First-principles data

orthorhombic ScSI in No. 59
functional: optB88-vdW
formation energy: -1.75 eV atom⁻¹

hexagonal MgIn₂N in No. 194
functional: SevenNet-0 (machine-learned potential)
formation energy: 0.30 eV atom⁻¹

cubic Sc₃Te₄ in No. 220
functional: DFT-LDA
formation energy: -1.12 eV atom⁻¹

trigonal Ti₆O in No. 162, spin-restricted
functional: r2SCAN meta-GGA
formation energy: -0.88 eV atom⁻¹

TiMnRhGe in F-43m
functional: r2SCAN meta-GGA
formation energy: -0.54 eV atom⁻¹

monoclinic Li₂ScPuTe₄ in No. 10
functional: r2SCAN+rVV10
formation energy: -1.33 eV atom⁻¹

tetragonal YAlO₂S in No. 99
functional: SevenNet-l3i5 (machine-learned potential)
formation energy: -2.76 eV atom⁻¹

cubic GaNb₄S₈ in No. 216
functional: HSE06+D3
formation energy: -1.17 eV atom⁻¹

MoₓMn₁₋ₓTe₂ (x = 0.65) in No. 194, configurationally random alloy
functional: r2SCAN+rVV10
formation energy: -0.25 eV atom⁻¹

CaCu5-type LaNi₅
functional: vdW-DF-cx
formation energy: -0.28 eV atom⁻¹
expt.: formation enthalpy -159 kJ/mol, or -0.275 eV/atom (298 K, aluminium solution calorimetry)

monoclinic Tl₂Te₃ in No. 9
functional: r2SCAN+rVV10
formation energy: -0.18 eV atom⁻¹
expt.: Tl2Te3 (C2/c): formation enthalpy -90.2 kJ/mol, or -0.187 eV per atom (at 298 K, by electromotive force measurements)

monoclinic CdBiP in No. 5
functional: r2SCAN meta-GGA
formation energy: 0.01 eV atom⁻¹

RbAcMo2O8 in P4/nnc
functional: r2SCAN meta-GGA
formation energy: -2.65 eV atom⁻¹

orthorhombic AgInSbS₄ in No. 74
functional: r2SCAN meta-GGA
formation energy: -0.40 eV atom⁻¹

cubic SrZn₃O₄ in No. 221
functional: MACE-MPA-0 (machine-learned potential)
formation energy: -1.55 eV atom⁻¹

FrSn2Cl5 in I4/mcm
functional: r2SCAN+rVV10
formation energy: -1.53 eV atom⁻¹

tetragonal Cs₂AlH₄F in No. 123
functional: DFT-LDA
remark: doubtful: it includes the strain energy of another functional's geometry
formation energy: -0.96 eV atom⁻¹

tetragonal TaRu₂Al₃ in No. 99
functional: MACE-MPA-0 (machine-learned potential)
formation energy: -0.57 eV atom⁻¹

rhombohedral Ba₂AuAs in No. 166
functional: PET-OMAD-S (machine-learned potential)
formation energy: -0.83 eV atom⁻¹

orthorhombic Sr₂ScGaSe₅ in No. 36
functional: r2SCAN+rVV10
formation energy: -1.83 eV atom⁻¹

monoclinic CaAlSnN₃ in No. 8
functional: HSE06 hybrid DFT
formation energy: -0.74 eV atom⁻¹

tetragonal LaPdCuGa₂ in No. 129
functional: r2SCAN meta-GGA
formation energy: -0.67 eV atom⁻¹

tetragonal La₂Ni₃AgSn₄ in No. 115
functional: r2SCAN meta-GGA
formation energy: -0.54 eV atom⁻¹

tetragonal Ta₂Pt in No. 139
functional: DFT (PBEsol)
formation energy: -0.44 eV atom⁻¹